DFT results

r²SCAN gives Pd$_{2}$ZrHf$_{3}$ in P4mm (remark: metallic, and in good metals electrons carry most of the heat) an electronic thermal conductivity LσT at room temperature (Wiedemann–Franz) of 35 W m-1 K-1, a K/G of 2.49, a longitudinal speed of sound of 4.24 km s⁻¹, a speed of sound (transverse waves) of 2.17 km s⁻¹, an average sound velocity of 2.43 km s⁻¹, a T$_{Debye}$ of 269 K and a minimal lattice thermal conductivity (k$_{min}$) of 0.66 W m-1 K-1.

r²SCAN gives ScAg4 in I4/m (remark: metallic, and in good metals electrons carry most of the heat) an electronic thermal conductivity LσT at room temperature (Wiedemann–Franz) of 75 W m-1 K-1, a K/G of 2.61, a longitudinal speed of sound of 4.18 km s⁻¹, a speed of sound (transverse waves) of 2.10 km s⁻¹, an average sound velocity of 2.36 km s⁻¹, a T$_{Debye}$ of 269 K and a minimal lattice thermal conductivity (k$_{min}$) of 0.69 W m-1 K-1.

r²SCAN gives PdLaSiN in P4/nmm (remark: metallic, and in good metals electrons carry most of the heat) an electronic thermal conductivity LσT at room temperature (Wiedemann–Franz) of 22 W m-1 K-1, a K/G of 2.29, a longitudinal speed of sound of 5.57 km s⁻¹, a speed of sound (transverse waves) of 2.93 km s⁻¹, an average sound velocity of 3.27 km s⁻¹, a T$_{Debye}$ of 381 K and a minimal lattice thermal conductivity (k$_{min}$) of 0.97 W m-1 K-1.

r²SCAN predicts that Nb$_{4}$GeSiC$_{2}$ in P-6m2 (remark: metallic, and in good metals electrons carry most of the heat) has an electronic thermal conductivity LσT at room temperature (Wiedemann–Franz) of 34 W m-1 K-1, a K/G of 1.89, a longitudinal speed of sound of 7.02 km s⁻¹, a speed of sound (transverse waves) of 3.91 km s⁻¹, an average sound velocity of 4.36 km s⁻¹, a T$_{Debye}$ of 536 K and a minimal lattice thermal conductivity (k$_{min}$) of 1.4 W m-1 K-1.

r²SCAN gives YZr3 in P63/mmc (remark: metallic, and in good metals electrons carry most of the heat) an electronic thermal conductivity LσT at room temperature (Wiedemann–Franz) of 15 W m-1 K-1, a K/G of 1.87, a longitudinal speed of sound of 4.71 km s⁻¹, a speed of sound (transverse waves) of 2.63 km s⁻¹, an average sound velocity of 2.93 km s⁻¹, a T$_{Debye}$ of 297 K and a minimal lattice thermal conductivity (k$_{min}$) of 0.64 W m-1 K-1.

r²SCAN gives Ni$_{5}$GeSi in P4/mmm (remark: metallic, and in good metals electrons carry most of the heat) an electronic thermal conductivity LσT at room temperature (Wiedemann–Franz) of 47 W m-1 K-1, a K/G of 2.16, a longitudinal speed of sound of 6.35 km s⁻¹, a speed of sound (transverse waves) of 3.40 km s⁻¹, an average sound velocity of 3.79 km s⁻¹, a T$_{Debye}$ of 501 K and a minimal lattice thermal conductivity (k$_{min}$) of 1.4 W m-1 K-1.

r²SCAN predicts that Hf$_{2}$ScN$_{2}$ in Immm (remark: metallic, and in good metals electrons carry most of the heat) has an electronic thermal conductivity LσT at room temperature (Wiedemann–Franz) of 21 W m-1 K-1, a K/G of 1.58, a longitudinal speed of sound of 5.69 km s⁻¹, a speed of sound (transverse waves) of 3.34 km s⁻¹, an average sound velocity of 3.70 km s⁻¹, a T$_{Debye}$ of 457 K and a minimal lattice thermal conductivity (k$_{min}$) of 1.2 W m-1 K-1.

r²SCAN predicts that SnZnSr in P6$_{3}$/mmc (remark: metallic, and in good metals electrons carry most of the heat) has an electron thermal conductivity at room temperature via the Wiedemann–Franz relation (PBEsol including spin–orbit interaction) of 10 W m-1 K-1, a K/G of 1.27, a longitudinal speed of sound of 4.09 km s⁻¹, a speed of sound (transverse waves) of 2.53 km s⁻¹, an average sound velocity of 2.79 km s⁻¹, a T$_{Debye}$ of 273 K and a minimal lattice thermal conductivity (k$_{min}$) of 0.55 W m-1 K-1.

r²SCAN gives Al$_{3}$RhHf$_{2}$ in R-3m (remark: metallic, and in good metals electrons carry most of the heat) an electronic thermal conductivity LσT at room temperature (Wiedemann–Franz) of 27 W m-1 K-1, a K/G of 1.54, a longitudinal speed of sound of 5.63 km s⁻¹, a speed of sound (transverse waves) of 3.32 km s⁻¹, an average sound velocity of 3.68 km s⁻¹, a T$_{Debye}$ of 429 K and a minimal lattice thermal conductivity (k$_{min}$) of 1.0 W m-1 K-1.

r²SCAN predicts that AgNiMg$_{2}$ in P4/mmm (remark: metallic, and in good metals electrons carry most of the heat) has an electronic thermal conductivity LσT at room temperature (Wiedemann–Franz) of 150 W m-1 K-1, a K/G of 2.14, a longitudinal speed of sound of 4.82 km s⁻¹, a speed of sound (transverse waves) of 2.59 km s⁻¹, an average sound velocity of 2.89 km s⁻¹, a T$_{Debye}$ of 342 K and a minimal lattice thermal conductivity (k$_{min}$) of 0.88 W m-1 K-1.

r²SCAN predicts that CdNi$_{4}$Lu in F-43m (remark: metallic, and in good metals electrons carry most of the heat) has an electronic thermal conductivity LσT at room temperature (Wiedemann–Franz) of 64 W m-1 K-1, a K/G of 2.12, a longitudinal speed of sound of 4.89 km s⁻¹, a speed of sound (transverse waves) of 2.63 km s⁻¹, an average sound velocity of 2.94 km s⁻¹, a T$_{Debye}$ of 365 K and a minimal lattice thermal conductivity (k$_{min}$) of 0.99 W m-1 K-1.

r²SCAN predicts that Pt (at 300 kelvin) (remark: metallic, and in good metals electrons carry most of the heat; the lattice part leaves out scattering by electrons, so may be too high) has an electronic thermal conductivity LσT at room temperature (Wiedemann–Franz) of 79 W m-1 K-1, a lattice component of thermal conductivity (κ$_{l}$) of 9.5 W m-1 K-1, a lattice thermal conductivity without isotope scattering of 9.5 W m-1 K-1, a κ$_{ph}$ with boundary scattering for 100 nm grains of 7.6 W m-1 K-1, a phonon thermal diffusivity D$_{ph}$ of 3.6 mm²/s, a heat capacity at constant volume (C$_{v}$) of 2.63 MJ/(m³ K) and a heat-capacity-weighted mean anharmonic linewidth relative to frequency (%) of 2.0. Measurements on Pt (Fm-3m) find a thermal conductivity of 73 W/(m K) (face centered cubic).

r²SCAN predicts that Rh$_{2}$MgYGe$_{2}$ in P-3m1 (remark: metallic, and in good metals electrons carry most of the heat) has an electronic thermal conductivity LσT at room temperature (Wiedemann–Franz) of 38 W m-1 K-1, a K/G of 2.02, a longitudinal speed of sound of 5.12 km s⁻¹, a speed of sound (transverse waves) of 2.80 km s⁻¹, an average sound velocity of 3.12 km s⁻¹, a T$_{Debye}$ of 358 K and a minimal lattice thermal conductivity (k$_{min}$) of 0.89 W m-1 K-1.

r²SCAN predicts that Ti$_{3}$ZrC$_{2}$S$_{2}$ in P3m1 (remark: metallic, and in good metals electrons carry most of the heat) has an electronic thermal conductivity LσT at room temperature (Wiedemann–Franz) of 40 W m-1 K-1, a K/G of 1.35, a longitudinal speed of sound of 8.46 km s⁻¹, a speed of sound (transverse waves) of 5.17 km s⁻¹, an average sound velocity of 5.71 km s⁻¹, a T$_{Debye}$ of 718 K and a minimal lattice thermal conductivity (k$_{min}$) of 1.9 W m-1 K-1.

r²SCAN gives CuBaGe$_{3}$ in I4mm (remark: metallic, and in good metals electrons carry most of the heat) an electronic thermal conductivity LσT at room temperature (Wiedemann–Franz) of 49 W m-1 K-1, a K/G of 1.59, a longitudinal speed of sound of 4.29 km s⁻¹, a speed of sound (transverse waves) of 2.51 km s⁻¹, an average sound velocity of 2.78 km s⁻¹, a T$_{Debye}$ of 299 K and a minimal lattice thermal conductivity (k$_{min}$) of 0.68 W m-1 K-1.

r²SCAN predicts that Mo3Sb7 in Im-3m (remark: metallic, and in good metals electrons carry most of the heat) has an electronic thermal conductivity LσT at room temperature (Wiedemann–Franz) of 2.9 W m-1 K-1, a K/G of 2.06, a longitudinal speed of sound of 4.74 km s⁻¹, a speed of sound (transverse waves) of 2.58 km s⁻¹, an average sound velocity of 2.88 km s⁻¹, a T$_{Debye}$ of 304 K and a minimal lattice thermal conductivity (k$_{min}$) of 0.70 W m-1 K-1. In experiments on it, the Debye temperature is 283 K (polycrystal, calorimetric, relaxation calorimetry).

r²SCAN gives Cu$_{4}$RhNb in F-43m (remark: metallic, and in good metals electrons carry most of the heat) an electronic thermal conductivity LσT at room temperature (Wiedemann–Franz) of 28 W m-1 K-1, a K/G of 2.41, a longitudinal speed of sound of 5.70 km s⁻¹, a speed of sound (transverse waves) of 2.95 km s⁻¹, an average sound velocity of 3.30 km s⁻¹, a T$_{Debye}$ of 422 K and a minimal lattice thermal conductivity (k$_{min}$) of 1.2 W m-1 K-1.

r²SCAN gives ScCaS$_{2}$ in R-3m (remark: metallic, and in good metals electrons carry most of the heat) an electronic thermal conductivity LσT at room temperature (Wiedemann–Franz) of 30 W m-1 K-1, a K/G of 1.43, a longitudinal speed of sound of 7.13 km s⁻¹, a speed of sound (transverse waves) of 4.29 km s⁻¹, an average sound velocity of 4.74 km s⁻¹, a T$_{Debye}$ of 521 K and a minimal lattice thermal conductivity (k$_{min}$) of 1.2 W m-1 K-1.

r²SCAN predicts that AgSrO$_{2}$ in P4/mmm (remark: metallic, and in good metals electrons carry most of the heat) has an electronic thermal conductivity LσT at room temperature (Wiedemann–Franz) of 50 W m-1 K-1, a K/G of 1.99, a longitudinal speed of sound of 5.26 km s⁻¹, a speed of sound (transverse waves) of 2.89 km s⁻¹, an average sound velocity of 3.22 km s⁻¹, a T$_{Debye}$ of 390 K and a minimal lattice thermal conductivity (k$_{min}$) of 1.0 W m-1 K-1.

r²SCAN predicts that NbPdGa in I4mm (remark: metallic, and in good metals electrons carry most of the heat) has an electronic thermal conductivity LσT at room temperature (Wiedemann–Franz) of 48 W m-1 K-1, a K/G of 2.45, a longitudinal speed of sound of 5.42 km s⁻¹, a speed of sound (transverse waves) of 2.79 km s⁻¹, an average sound velocity of 3.12 km s⁻¹, a T$_{Debye}$ of 373 K and a minimal lattice thermal conductivity (k$_{min}$) of 0.98 W m-1 K-1.

r²SCAN predicts that PtTi$_{2}$ScN in I4/mcm (remark: metallic, and in good metals electrons carry most of the heat) has an electronic thermal conductivity LσT at room temperature (Wiedemann–Franz) of 20 W m-1 K-1, a K/G of 1.89, a longitudinal speed of sound of 6.33 km s⁻¹, a speed of sound (transverse waves) of 3.53 km s⁻¹, an average sound velocity of 3.93 km s⁻¹, a T$_{Debye}$ of 480 K and a minimal lattice thermal conductivity (k$_{min}$) of 1.3 W m-1 K-1.

r²SCAN gives CrB-type SrGe in Cmcm (remark: metallic, and in good metals electrons carry most of the heat) an electronic thermal conductivity LσT at room temperature (Wiedemann–Franz) of 20 W m-1 K-1, a K/G of 1.37, a longitudinal speed of sound of 4.25 km s⁻¹, a speed of sound (transverse waves) of 2.59 km s⁻¹, an average sound velocity of 2.86 km s⁻¹, a T$_{Debye}$ of 277 K and a minimal lattice thermal conductivity (k$_{min}$) of 0.56 W m-1 K-1.

r²SCAN gives hexagonal Ti$_{5}$Si$_{3}$ (at 300 kelvin) (remark: metallic, and in good metals electrons carry most of the heat; the lattice part leaves out scattering by electrons, so may be too high) an electronic thermal conductivity LσT at room temperature (Wiedemann–Franz) of 16 W m-1 K-1, a lattice thermal conductivity κ$_{L}$ in the a direction of 14 W m-1 K-1, a lattice contribution to the b-axis thermal conductivity of 14 W m-1 K-1 and a κ$_{L}$,c of 19 W m-1 K-1. Measurements on Ti5Si3 (P63/mcm) find a thermal conductivity of 15.2 W/(m K) (298 K).

r²SCAN predicts that NbTiC$_{2}$ in P4/mmm (remark: metallic, and in good metals electrons carry most of the heat) has an electronic thermal conductivity LσT at room temperature (Wiedemann–Franz) of 41 W m-1 K-1, a K/G of 1.35, a longitudinal speed of sound of 9.51 km s⁻¹, a speed of sound (transverse waves) of 5.80 km s⁻¹, an average sound velocity of 6.41 km s⁻¹, a T$_{Debye}$ of 865 K and a minimal lattice thermal conductivity (k$_{min}$) of 2.4 W m-1 K-1.

r²SCAN gives MgPt6Cu in Fm-3m (remark: metallic, and in good metals electrons carry most of the heat) an electronic thermal conductivity LσT at room temperature (Wiedemann–Franz) of 66 W m-1 K-1, a K/G of 2.88, a longitudinal speed of sound of 4.31 km s⁻¹, a speed of sound (transverse waves) of 2.10 km s⁻¹, an average sound velocity of 2.36 km s⁻¹, a T$_{Debye}$ of 286 K and a minimal lattice thermal conductivity (k$_{min}$) of 0.79 W m-1 K-1.

r²SCAN gives Cu$_{2}$TiHfGe$_{4}$ in P4mm (remark: metallic, and in good metals electrons carry most of the heat) an electronic thermal conductivity LσT at room temperature (Wiedemann–Franz) of 26 W m-1 K-1, a K/G of 1.68, a longitudinal speed of sound of 5.17 km s⁻¹, a speed of sound (transverse waves) of 2.98 km s⁻¹, an average sound velocity of 3.31 km s⁻¹, a T$_{Debye}$ of 395 K and a minimal lattice thermal conductivity (k$_{min}$) of 1.0 W m-1 K-1.

r²SCAN gives Nb$_{2}$MgB$_{6}$ in P6/mmm (remark: metallic, and in good metals electrons carry most of the heat) an electronic thermal conductivity LσT at room temperature (Wiedemann–Franz) of 57 W m-1 K-1, a K/G of 1.07, a longitudinal speed of sound of 10.1 km s⁻¹, a speed of sound (transverse waves) of 6.49 km s⁻¹, an average sound velocity of 7.13 km s⁻¹, a T$_{Debye}$ of 1013 K and a minimal lattice thermal conductivity (k$_{min}$) of 2.9 W m-1 K-1.

r²SCAN predicts that Ni$_{2}$GeSi in P2$_{1}$/m (at 300 kelvin) (remark: metallic, and in good metals electrons carry most of the heat; the lattice part leaves out scattering by electrons, so may be too high) has an electronic thermal conductivity LσT at room temperature (Wiedemann–Franz) of 70 W m-1 K-1, a lattice thermal conductivity κ$_{L}$ in the a direction of 8.2 W m-1 K-1, a lattice contribution to the b-axis thermal conductivity of 7.1 W m-1 K-1 and a κ$_{L}$,c of 6.9 W m-1 K-1.

r²SCAN gives Pt$_{8}$Cr in I4/mmm (remark: metallic, and in good metals electrons carry most of the heat) a PBEsol Wiedemann-Franz electronic thermal conductivity κ$_{el}$ at room temperature of 56 W m-1 K-1, a K/G of 3.52, a longitudinal speed of sound of 4.24 km s⁻¹, a speed of sound (transverse waves) of 1.93 km s⁻¹, an average sound velocity of 2.17 km s⁻¹, a T$_{Debye}$ of 262 K and a minimal lattice thermal conductivity (k$_{min}$) of 0.74 W m-1 K-1.

r²SCAN gives NiAs-type PtSn in P63/mmc (at 300 K) (remark: metallic, and in good metals electrons carry most of the heat; the lattice part leaves out scattering by electrons, so may be too high) an electronic thermal conductivity LσT at room temperature (Wiedemann–Franz) of 96 W m-1 K-1, a lattice component of thermal conductivity (κ$_{l}$) of 4.2 W m-1 K-1, a lattice thermal conductivity without isotope scattering of 4.2 W m-1 K-1, a κ$_{ph}$ with boundary scattering for 100 nm grains of 2.7 W m-1 K-1, a phonon thermal diffusivity D$_{ph}$ of 2.1 mm²/s, a heat capacity at constant volume (C$_{v}$) of 1.98 MJ/(m³ K) and a heat-capacity-weighted mean anharmonic linewidth relative to frequency (%) of 2.4.

r²SCAN predicts that Ir$_{3}$Ni$_{2}$La in P6/mmm (remark: metallic, and in good metals electrons carry most of the heat) has an electronic thermal conductivity LσT at room temperature (Wiedemann–Franz) of 30 W m-1 K-1, a K/G of 2.37, a longitudinal speed of sound of 4.85 km s⁻¹, a speed of sound (transverse waves) of 2.52 km s⁻¹, an average sound velocity of 2.82 km s⁻¹, a T$_{Debye}$ of 332 K and a minimal lattice thermal conductivity (k$_{min}$) of 0.86 W m-1 K-1.

r²SCAN predicts that Mo$_{3}$Ti$_{3}$Ge$_{2}$Si in P-62m (remark: metallic, and in good metals electrons carry most of the heat) has an electronic thermal conductivity LσT at room temperature (Wiedemann–Franz) of 6.5 W m-1 K-1, a K/G of 2.28, a longitudinal speed of sound of 6.36 km s⁻¹, a speed of sound (transverse waves) of 3.35 km s⁻¹, an average sound velocity of 3.74 km s⁻¹, a T$_{Debye}$ of 448 K and a minimal lattice thermal conductivity (k$_{min}$) of 1.2 W m-1 K-1.